What is the electron affinity of N? It is zero or negative, since the atom doesn't bind an extra electron. O has an electron affinity of 141 kJ/mol. The electron affinity of F is 328 kJ/mol. The electron affinity of Ne is not positive, as its atom forms no stable anion. The electron affinity of the Na atom is 53 kJ/mol. Mg has no positive electron affinity: its atomic anion is unbound. Tables give the electron affinity of Al as 42 kJ/mol. Tables give the electron affinity of Si as 134 kJ/mol. P has an electron affinity of 72 kJ/mol. In the gas phase, S has an electron affinity of 200 kJ/mol as a free atom.